DFT results

We ran r2SCAN meta-GGA on ZnSr₂Ge₂O₇ (No. 113) and found that its calculated bandgap energy is 3.77 eV. When it is measured, the band gap is 4.31 eV (powder, 295 K, diffuse reflectance).